DFT results

Q: What does GGA-PBEsol give for Rb2BrF in P4/mmm?
A: The cell volume per atom is 33.3 A^3/atom.

Q: What does r²SCAN give for InTlSr in P63mc?
A: The cell volume per atom is 30.5 A^3/atom.

In experiments on GaP (F-43m), the volume is 20.24 Å³/atom (diffraction).
Q: What does PET-OMat-S (machine-learned potential) give for GaP?
A: The cell volume per atom is 20.9 A^3/atom.

Task: estimate the vdW-DF-cx result for Th2KTe6 in I4/mmm.
Answer: cell volume per atom 32.8 A^3/atom

Task: estimate the r²SCAN result for In2PtSr in Cmcm.
Answer: cell volume per atom 24.6 A^3/atom

Q: What does GGA-PBE give for AlMo in Cmmm?
A: The cell volume per atom is 15.3 A^3/atom.

Q: What does r²SCAN give for Cr3AlZn2Se8 in R-3m?
A: The cell volume per atom is 21.0 A^3/atom.

Task: estimate the r²SCAN result for Au2Mg3 in P4/mbm.
Answer: cell volume per atom 19.1 A^3/atom

Q: What does r²SCAN give for Ru2LiB2 in I4/mmm?
A: The cell volume per atom is 13.8 A^3/atom.

Q: What does r²SCAN+U give for Co4ZnO5 in I-4?
A: The cell volume per atom is 11.9 A^3/atom.

Q: What does r²SCAN give for Ba4Ag3Si20 in Pm-3n?
A: The cell volume per atom is 21.5 A^3/atom.

When InAgO2 (R-3m) at ambient pressure is measured, the volume is 14.63 Å³/atom (diffraction).
Task: estimate the WC result for 3R-InAgO2 (pressurized to 20 GPa).
Answer: cell volume per atom 13.1 A^3/atom

Experimentally, FeSb2 (Pnnm) has a volume of 20.32 Å³/atom (diffraction).
Task: estimate the r²SCAN+rVV10 result for FeSb2 in Pnnm.
Answer: cell volume per atom 20.6 A^3/atom

Q: What does SevenNet-l3i5 (machine-learned potential) give for SnAl2C2 in P-3m1?
A: The cell volume per atom is 13.5 A^3/atom.

Q: What does r²SCAN+rVV10 give for Hg3Rb2Se4 in C222?
A: The cell volume per atom is 30.1 A^3/atom.

Q: What does rev-vdW-DF2 give for Bi2HgTe4 in R-3m?
A: The cell volume per atom is 32.8 A^3/atom.